Simulation summary

| formula | theory | calculated energy gap [eV] | expt. |
|---|---|---|---|
| tetragonal CsPb2Cl5 | PBE+D3(BJ) | 3.84 | optical gap = 4.27 eV (tetragonal layered, optical absorption) |